SevenNet-0 (machine-learned potential) gives Zr₂Ta₂CN (P2/m, #10) an average volume per atom of 15.2 A^3/atom.

DFT (r2SCAN) gives BaNi2As2 (C2/m) (no spin) an average volume per atom of 20.1 A^3/atom.

TM predicts that PdAgSb4 (P4/mmm) has an average volume per atom of 24.4 A^3/atom.

DFT (r2SCAN) predicts that Er₂CdS₄ (Fd3̄m, #227) has an average volume per atom of 24.7 A^3/atom. As measured, it has a volume of 24.42 Å³/atom (diffraction).

DFT-PBEsol predicts that Mn₂CoGe (F4̄3m, #216) (-3% equibiaxial strain in (001)) (remark: doubtful: the cell isn't fully relaxed) has an average volume per atom of 11.4 A^3/atom.

HSE06+D3 gives TiPt₂Se₆ (R3̄, #148) an average volume per atom of 22.2 A^3/atom.

DFT (r2SCAN) gives ordered GeSe₀.₂₅Te₀.₇₅ (Cm, #8) an average volume per atom of 26.9 A^3/atom.

DFT (r2SCAN) gives Sr₂Au₇Sn (P4̄m2, #115) an average volume per atom of 23.1 A^3/atom.

MS1 predicts that TaTiNb₄Si₄ (P4/m, #83) has an average volume per atom of 15.6 A^3/atom.

PET-MAD-S 1.6 (machine-learned potential) gives SiSe₂ (I4̄2d, #122) an average volume per atom of 26.2 A^3/atom. Measurements on SiSe2 (Ibam) find a volume of 28.28 Å³/atom (diffraction).

DFT (r2SCAN) predicts that Mg₂Cu₂Ga₃ (C2/m, #12) has an average volume per atom of 16.1 A^3/atom.

OFR2 predicts that Al₂ZrO₅ (Cmcm, #63) (+1% equibiaxial strain in (001)) has an average volume per atom of 11.2 A^3/atom.

DFT (r2SCAN) predicts that Hf₂MoIn (P4/mmm, #123) has an average volume per atom of 20.0 A^3/atom.

r2SCAN+rVV10 gives BaMnZnP (P4/nmm, #129) an average volume per atom of 23.8 A^3/atom.

r2SCAN+rVV10 gives Sr3As4 (Fdd2) an average volume per atom of 28.3 A^3/atom. In experiments on Sr3As4 (Fdd2), the volume is 28.30 Å³/atom (diffraction).

DFT (r2SCAN) predicts that Y2Cu2Sn (P4/mbm) has an average volume per atom of 21.0 A^3/atom.